Calculated properties

Experimentally, TaPt2 (Cmcm) has a volume of 15.90 Å³/atom (diffraction). At the BEEF-vdW level, orthorhombic TaPt2 (Immm, no. 71) shows a volume per atom of 16 Å³ per atom.